When Os (P63/mmc) is calculated with DFT (PBEsol), the entropy at 298.15 K is 31.72 J/(mol K). In experiments on it, the standard entropy is 32.6 J/(mol K) (hcp, 298 K).
When B1 K1 O4 Zr1 (Pnma) is calculated with a learned potential, harmonic, on a structure that the potential relaxed and DFT didn't, the upper edge divided by lower edge of the lowest-frequency gap in the phonon spectrum computed with a machine-learning force field (1 without a gap) is 1.07, the zero-point vibrational energy (ZPVE) from a machine-learning interatomic potential is 83.5 meV per atom and the MLIP vibrational entropy S_vib at 298 K is 135.8 J/(mol K).
We ran DFT (PBEsol) on YPbS2 (P4/mmm) and found that its direction-averaged CLTE at room temperature is 16.04 ppm/°C, its mean Gruneisen parameter ⟨γ⟩ (300 K) is 2.072, its molar heat capacity at constant pressure and 300 K is 99.44 J/(mol K) and its entropy at 298.15 K is 157.52 J/(mol K).
We ran PET-MAD, harmonic (on a structure that the potential relaxed and DFT didn't) on H2 Ir1 La1 (Cmcm) (element: H) and found that its upper edge divided by lower edge of the lowest-frequency gap in the phonon spectrum computed with a machine-learning force field (1 without a gap) is 4.58, its zero-point vibrational energy (ZPVE) from a machine-learning interatomic potential is 116.0 meV per atom, its MLIP vibrational entropy S_vib at 298 K is 93.6 J/(mol K), its harmonic vibrational heat capacity at T = 298 K using a machine-learning force field (MLFF) is 58.4 J/(mol K), its hydrogen phonon band centre from a machine-learned interatomic potential is 1146 cm^-1 and its rms displacement of H along one axis at 298 K from a machine-learned potential is 0.149 Å.
When anatase TiO2 (I41/amd) (at 2.5 GPa) is calculated with PET-OMAD-S (machine-learned potential), the minimum optical phonon frequency ω_min at the Γ point (imaginary modes negative) is 132.9 cm^-1, the direction-averaged CLTE at room temperature is 4.103 ppm/°C, the mean Gruneisen parameter ⟨γ⟩ (300 K) is 0.837, the molar heat capacity at constant pressure and 300 K is 55.89 J/(mol K) and the entropy at 298.15 K is 51.72 J/(mol K). Measurements on TiO2 (I41/amd) at ambient pressure find a linear thermal expansion coefficient of 5.78 10⁻⁶/K (298.15 K, synchrotron powder X-ray diffraction). Measurements on TiO2 (anatase, I41/amd) at ambient pressure find a heat capacity of 55.48 J/(mol K) (298 K) and a standard entropy of 49.9 J/(mol K) (298.15 K). Measurements on TiO2 (phase not stated) at ambient pressure find a Grüneisen parameter of 1.72.
When KGaGe2S6 (P1) is calculated with PBEsol, harmonic, the harmonic ZPVE at the GGA-PBEsol level is 38.7 meV per atom, the phonon entropy at 298 K calculated with the PBEsol functional is 322 J/(mol K) and the vibrational heat capacity at 298 K from PBEsol harmonic phonon calculations is 224 J/(mol K).
When fergusonite LaNbO4 is calculated with DFT (PBEsol), the direction-averaged CLTE at room temperature is 10.86 ppm/°C, the mean Gruneisen parameter ⟨γ⟩ (300 K) is 1.711, the molar heat capacity at constant pressure and 300 K is 119.04 J/(mol K) and the entropy at 298.15 K is 124.26 J/(mol K). In experiments on LaNbO4 (C2/c), the linear thermal expansion coefficient is 16 10⁻⁶/K (polycrystal, 100% dense, 323 to 773 K, dilatometry).
We ran DFT (PBE) on P1 Ru2 (Fm-3m) and found that its minimum optical phonon frequency ω_min at the Γ point (imaginary modes negative) is 196.9 cm^-1, its direction-averaged CLTE at room temperature is 7.686 ppm/°C, its mean Gruneisen parameter ⟨γ⟩ (300 K) is 2.085, its molar heat capacity at constant pressure and 300 K is 71.40 J/(mol K) and its entropy at 298.15 K is 90.63 J/(mol K).
When Al (under 2.5 GPa pressure) is calculated with PET-OMAD-S (machine-learned potential), the direction-averaged CLTE at room temperature is 17.51 ppm/°C, the mean Gruneisen parameter ⟨γ⟩ (300 K) is 1.934, the molar heat capacity at constant pressure and 300 K is 23.17 J/(mol K) and the entropy at 298.15 K is 25.11 J/(mol K). Measurements on Al (Fm-3m) at ambient pressure find a linear thermal expansion coefficient of 23.5 10⁻⁶/K (typical building material), a Grüneisen parameter of 2.09 (standard conditions), a heat capacity of 24.3 J/(mol K) (at STP) and a standard entropy of 28.3 J/(mol K) (298.15 K).
We ran r2SCAN, quasi-harmonic to first order, at constant pressure, with the electrons' part, if any on Ba1 Nb1 O6 Ta1 (Pmc21) and found that its r2SCAN isobaric heat capacity at room temperature is 175.5 J/(mol K).
When Ag1 Sc1 Sn1 (F-43m) is calculated with DFT (PBEsol), the minimum optical phonon frequency ω_min at the Γ point (imaginary modes negative) is 160.9 cm^-1, the direction-averaged CLTE at room temperature is 11.44 ppm/°C, the mean Gruneisen parameter ⟨γ⟩ (300 K) is 1.662, the molar heat capacity at constant pressure and 300 K is 73.02 J/(mol K) and the entropy at 298.15 K is 108.24 J/(mol K).
We ran DFT (PBEsol) on chalcopyrite CuGaSe2 (I-42d) and found that its minimum optical phonon frequency ω_min at the Γ point (imaginary modes negative) is 63.94 cm^-1, its direction-averaged CLTE at room temperature is 7.793 ppm/°C, its mean Gruneisen parameter ⟨γ⟩ (300 K) is 0.905, its molar heat capacity at constant pressure and 300 K is 95.00 J/(mol K) and its entropy at 298.15 K is 144.88 J/(mol K). Experimentally, it has a linear thermal expansion coefficient of 5.2 10⁻⁶/K (chalcopyrite, along c, 300 to 670 K).
We ran DFT (PBEsol) on Be (P63/mmc) (at 4.5 GPa) and found that its minimum optical phonon frequency ω_min at the Γ point (imaginary modes negative) is 481.4 cm^-1, its direction-averaged CLTE at room temperature is 8.710 ppm/°C, its basal-plane linear expansion coefficient α⊥ at room temperature is 9.612 ppm/°C, its CTE ∥ c at room temperature is 6.906 ppm/°C, its mean Gruneisen parameter ⟨γ⟩ (300 K) is 1.107 and its molar heat capacity at constant pressure and 300 K is 15.10 J/(mol K). Experimentally, Be (HCP, P63/mmc) at ambient pressure has a linear thermal expansion coefficient of 11.3 10⁻⁶/K (298 K). Experimentally, Be (P63/mmc) at ambient pressure has a linear thermal expansion coefficient of 12.4 10⁻⁶/K (in the basal plane, 300 K), a linear thermal expansion coefficient of 11 10⁻⁶/K (along c, 291 to 593 K, X-ray diffraction) and a Grüneisen parameter of 1.2 (295 K, experimental ambient value of the thermodynamic parameter). Experimentally, Be (hcp, P63/mmc) at ambient pressure has a heat capacity of 17 J/(mol K) (293 K).
We ran DFT (PBEsol) on B6 Mo2 Ti1 (R-3m) and found that its direction-averaged CLTE at room temperature is 5.677 ppm/°C, its mean Gruneisen parameter ⟨γ⟩ (300 K) is 1.573, its molar heat capacity at constant pressure and 300 K is 147.60 J/(mol K) and its entropy at 298.15 K is 123.39 J/(mol K).
When Ni1 S6 V3 (C2/m) (double counting: fixed, kelvin: 600) is calculated with PBEsol+DMFT at 600 K with a fixed double counting, the percentage of magnetic-ion-derived states at the poorer edge of the DMFT gap Eg, reported as 0 if Eg is zero or set by a wide band is 0.0 % and the electronic heat capacity coefficient by DMFT is 61 mJ/(mol K²).
We ran DFT (PBEsol) on fluorite-type PtGa2 (Fm-3m) and found that its minimum optical phonon frequency ω_min at the Γ point (imaginary modes negative) is 166.8 cm^-1, its direction-averaged CLTE at room temperature is 10.08 ppm/°C, its mean Gruneisen parameter ⟨γ⟩ (300 K) is 1.700, its molar heat capacity at constant pressure and 300 K is 73.89 J/(mol K) and its entropy at 298.15 K is 118.47 J/(mol K).
We ran a learned potential, harmonic, at constant volume, on a structure that the potential relaxed and DFT didn't on Bi4 O13 Re2 (P-1) and found that its harmonic vibrational heat capacity at T = 298 K using a machine-learning force field (MLFF) is 369 J/(mol K).
When Al4 Ni3 Ru1 (Im-3m) is calculated with PBEsol, quasi-harmonic to first order, at constant pressure, with the electrons' part, if any, the heat capacity at constant pressure at 300 K by PBEsol is 183.2 J/(mol K).
We ran PET-OMAD-S (machine-learned potential) on B20 OsSi and found that its minimum optical phonon frequency ω_min at the Γ point (imaginary modes negative) is 105.8 cm^-1, its direction-averaged CLTE at room temperature is 4.433 ppm/°C, its mean Gruneisen parameter ⟨γ⟩ (300 K) is 0.984, its molar heat capacity at constant pressure and 300 K is 43.70 J/(mol K) and its entropy at 298.15 K is 52.42 J/(mol K).
When LaCrF6 (R-3) is calculated with harmonic phonons (r2SCAN+U, with PBE+U's Born charges), the r2SCAN+U top-to-bottom frequency ratio of the first phonon gap (1 if gapless) is 1.08, the phonon zero-point energy EZP from r2SCAN with a Hubbard U correction is 54.3 meV per atom, the phonon entropy at 298 K calculated with r²SCAN+U is 184.8 J/(mol K) and the r2SCAN+U harmonic constant-volume heat capacity at 298 K is 165.6 J/(mol K).
When B2 Be1 O6 Th1 (Pca21) is calculated with r2SCAN, harmonic, the first phonon band gap edge ratio from r2SCAN (upper/lower, 1 when there is no gap) is 1, the r2SCAN ZPE is 109.3 meV per atom and the r2SCAN phonon entropy Sph(298 K) is 120 J/(mol K).
We ran DFT (LDA) on ordered Sc0.25Al0.75N (Pm-3m) and found that its direction-averaged CLTE at room temperature is 8.281 ppm/°C, its mean Gruneisen parameter ⟨γ⟩ (300 K) is 1.966, its molar heat capacity at constant pressure and 300 K is 35.44 J/(mol K) and its entropy at 298.15 K is 25.78 J/(mol K).
We ran PBEsol, harmonic on Li2 O2 Tb1 (I4/mmm) and found that its ratio of upper to lower edge frequency of the lowest phonon band gap (PBEsol, 1 if no gap) is 1, its harmonic ZPVE at the GGA-PBEsol level is 69.4 meV per atom and its phonon entropy at 298 K calculated with the PBEsol functional is 87.5 J/(mol K).
When Ga1 Se6 Sn2 Tl1 (P1) (element: Tl) is calculated with PET-MAD, harmonic, at constant volume, on a structure that the potential relaxed and DFT didn't, the harmonic vibrational heat capacity at T = 298 K using a machine-learning force field (MLFF) is 239 J/(mol K).
We ran DFT (PBEsol) on K (Im-3m) (remark: doubtful) and found that its direction-averaged CLTE at room temperature is 64.96 ppm/°C, its mean Gruneisen parameter ⟨γ⟩ (300 K) is 1.215, its molar heat capacity at constant pressure and 300 K is 27.14 J/(mol K) and its entropy at 298.15 K is 62.08 J/(mol K). When it is measured, the linear thermal expansion coefficient is 83 10⁻⁶/K, the Grüneisen parameter is 1.37 (298 K), the heat capacity is 29.58 J/(mol K) (bcc, 298 K) and the standard entropy is 15.2 cal/(mol K) (298 K, heat capacity integration).
We ran PET-OMAD, harmonic (on a structure that the potential relaxed and DFT didn't) on Be1 Sb4 Sn2 Zn1 (I-42m) and found that its upper edge divided by lower edge of the lowest-frequency gap in the phonon spectrum computed with a machine-learning force field (1 without a gap) is 1.95, its zero-point vibrational energy (ZPVE) from a machine-learning interatomic potential is 29.5 meV per atom, its MLIP vibrational entropy S_vib at 298 K is 312.8 J/(mol K) and its harmonic vibrational heat capacity at T = 298 K using a machine-learning force field (MLFF) is 186.4 J/(mol K).
When ordered K0.5Na0.5F (Fd-3m) (element: K) is calculated with PBEsol, harmonic, the ratio of upper to lower edge frequency of the lowest phonon band gap (PBEsol, 1 if no gap) is 1, the harmonic ZPVE at the GGA-PBEsol level is 33.9 meV per atom, the phonon entropy at 298 K calculated with the PBEsol functional is 61.2 J/(mol K), the vibrational heat capacity at 298 K from PBEsol harmonic phonon calculations is 46.6 J/(mol K), the K-projected mean phonon frequency from PBEsol is 151 cm^-1 and the K RMS thermal displacement per Cartesian direction at 298 K from PBEsol is 0.119 Å.
We ran DFT (PBEsol) on B1 In2 P1 Sb2 (I-4m2) and found that its minimum optical phonon frequency ω_min at the Γ point (imaginary modes negative) is 29.86 cm^-1 and its molar heat capacity at constant pressure and 300 K is 135.84 J/(mol K).
When Ag2 Lu1 (I4/mmm) is calculated with PET-OMAD-S (machine-learned potential), the entropy at 298.15 K is 134.70 J/(mol K).
When cristobalite-type BAsO4 (I-4) is calculated with PET-OMAD-S (machine-learned potential), the minimum optical phonon frequency ω_min at the Γ point (imaginary modes negative) is 205.0 cm^-1, the direction-averaged CLTE at room temperature is 6.064 ppm/°C, the mean Gruneisen parameter ⟨γ⟩ (300 K) is 0.443, the molar heat capacity at constant pressure and 300 K is 90.36 J/(mol K) and the entropy at 298.15 K is 81.30 J/(mol K).
When Cu3Au-type NaPb3 is calculated with PET-OMAD, quasi-harmonic to first order, at constant pressure (on a structure that the potential relaxed and DFT didn't), the heat capacity at constant pressure at 300 K by a learned potential is 104.8 J/(mol K).
We ran PET-OMAD-S (machine-learned potential) on As1 K1 Zn1 (P63/mmc) and found that its minimum optical phonon frequency ω_min at the Γ point (imaginary modes negative) is 45.87 cm^-1, its direction-averaged CLTE at room temperature is 25.85 ppm/°C, its basal-plane linear expansion coefficient α⊥ at room temperature is 12.96 ppm/°C, its CTE ∥ c at room temperature is 51.64 ppm/°C, its mean Gruneisen parameter ⟨γ⟩ (300 K) is 1.621 and its molar heat capacity at constant pressure and 300 K is 74.76 J/(mol K).